First-principles data

r²SCAN+U run on nickel aluminum oxide (NiAl2O4) (Imma) finished: TN = 19 K, mean-field estimate of the ordering temperature = 33 K, TCW = -17 K, magnon bandwidth W = 17 meV, maximum magnon velocity = 4.0 km s⁻¹
r2SCAN meta-GGA run on Rh5 Sb2 Y2 (P4/mmm) finished: electron occupation of the 5p subshell per antimony atom = 3.3, centre of gravity of the occupied Sb 5p states with respect to the Fermi energy = -4.37 eV
r²SCAN+U run on Ba2 Nd1 O6 W1 (C2/m) (remark: 4f levels left out) finished: formation energy relative to the convex hull = 17 meV atom⁻¹, ρ = 7.37 g/cc, net moment of the non-4f electrons = 0.00 μB per formula unit
r²SCAN with spin–orbit coupling run on Ca2 Mg1 O3 (P-3m1), electron transport finished: Seebeck coefficient α for a doping density of 1e+18/cm³ at 300 K = -557 μV/K, Seebeck coefficient α for a doping density of 1e+19/cm³ at 300 K = -360 μV/K, Seebeck coefficient α for a doping density of 1e+20/cm³ at 300 K = -174 μV/K, Seebeck coefficient α for a doping density of 1e+21/cm³ at 300 K = -51 μV/K
r²SCAN+rVV10 run on In2 Si1 Te5 (P42/m) finished: mean atomic volume = 36 A^3/atom
B3LYP run on zinc indium selenide (ZnIn2Se4) (P-42m) finished: mean atomic volume = 29 A^3/atom; vs experimental value: ZnIn2Se4 (I-4): volume = 26.60 Å³/atom (diffraction)
r²SCAN+rVV10 run on Al1 Cu5 O3 S1 (P1) finished: ρ = 5.85 g/cc, E_compound − E_competing phases = 84 meV atom⁻¹, cohesive energy (E_coh) = 4.70 eV per atom
r2SCAN meta-GGA run on Au4 Cu3 Ni1 (Pmmm) finished: avg. Im ε_inter for λ from 800 to 2500 nm = 28
r²SCAN+rVV10 with HSE06 band edges run on Hf2N2S(0001) (P-3m1) deposited on NaInSe2(01-12) (R-3m) finished: valence band discontinuity ΔEv (positive if higher in the film) = 0.846 eV, conduction band discontinuity ΔEc (positive if higher in the film) = 0.814 eV
DD-RSH-CAM run on Mg2 P2 Zn1 (P3m1), Al on the Mg site (Al_Mg), site 1a at 0 0 0 finished: (+1/0) level relative to the valence band maximum = 1.76 eV, (+1/0) level's depth below the conduction band minimum = 0.00 eV
MEAM (force field) run on Mo1 Pd4 (I4/m), +2% biaxial strain in the (001) plane finished: strain energy per atom = 5.563 meV atom⁻¹, average in-plane stress (σxx + σyy)/2 (tensile > 0) = 2.818 GPa
HSE06 hybrid DFT run on Ce3 Li3 Mn1 Se8 (R-3m) finished: calculated single-spin-channel band gap = 2.54 eV
r²SCAN+rVV10 run on Ba3 La1 Te4 (0 1 0) surface (Cmmm), BaLaTe2-terminated, with Te beneath finished: work function Φ = 2.5 eV
HSE06 hybrid DFT run on amorphous Al3O3N, P on Al's site, mean over sites (remark: this method missed its lab check in oxides; a learned potential made the glass) finished: vertical charge transition level above the VBM, charge +1 to +2 = 0.10 eV, vertical charge transition level below the CBM, charge +1 to +2 = 4.47 eV, vertical charge transition level above the VBM, charge +1 to 0 = 4.04 eV, vertical charge transition level below the CBM, charge +1 to 0 = 0.53 eV, vertical charge transition level above the VBM, charge 0 to +1 = 0.14 eV, vertical charge transition level below the CBM, charge 0 to +1 = 4.44 eV
SOGGA run on Ge1 Mg3 O1 (Pm-3m) finished: mean atomic volume = 15 A^3/atom
r²SCAN+U run on Co1 Ga1 In1 O4 (Imma) finished: magnitude of the In quadrupole coupling constant = 45.5 MHz, highest NQR transition frequency for In = 7.08 MHz, gallium electric field gradient (Vzz) = -1.36 ×10²¹ V/m², EFG asymmetry parameter η at the Ga site = 0.76, magnitude of the Ga quadrupole coupling constant = 5.61 MHz, highest NQR transition frequency for Ga = 3.07 MHz
r²SCAN+U shifted to the HSE06 gap run on Co2 F7 K3 (C2) finished: static index of refraction (electronic only) = 1.47, high-frequency dielectric constant ε∞ = 2.17, refractive index at a wavelength of 589 nm = 1.48, long-wavelength birefringence = 0.002, Δn at 589 nm = 0.002, νd = 78
r²SCAN+D3(BJ) run on Br6 Sn1 Zr1 (C2/m) finished: mean atomic volume = 33 A^3/atom
r²SCAN+rVV10 with HSE06 band edges run on P63/mmc NiSb(10-11) on P4mm PbTiO3(100) (remark: this method failed a lab check: a barrier's change between two metals on one substrate) finished: n-type SBH = 1.04 eV, p-type SBH = 1.82 eV
r2SCAN meta-GGA run on Au1 Fe2 O1 (Ima2) finished: mean atomic volume = 13 A^3/atom
HSE06 hybrid DFT run on Ga1 La1 Se2 (Pmn21) finished: mean atomic volume = 25 A^3/atom
r2SCAN meta-GGA run on MgIrSi (Pnma), 193Ir Mössbauer spectrum finished: Ir isomer shift relative to Ir metal = 0.51 mm/s
r2SCAN meta-GGA run on sulvanite Cu3VS4 (P-43m), at 300 K finished: phonon frequency below which 50% of the heat is carried for a grain size of 100 nm = 55 cm^-1, phonon frequency below which 90% of the heat is carried for a grain size of 100 nm = 82 cm^-1
r²SCAN+rVV10 run on K3TlBr4 (I4/mmm) finished: modulus of rigidity (G) = 8.5 GPa, Young's modulus = 22.1 GPa, lateral contraction ratio ν = 0.30, ρ = 3.78 g/cc, bulk modulus (K) = 18.8 GPa, universal anisotropy index A^U = 3.9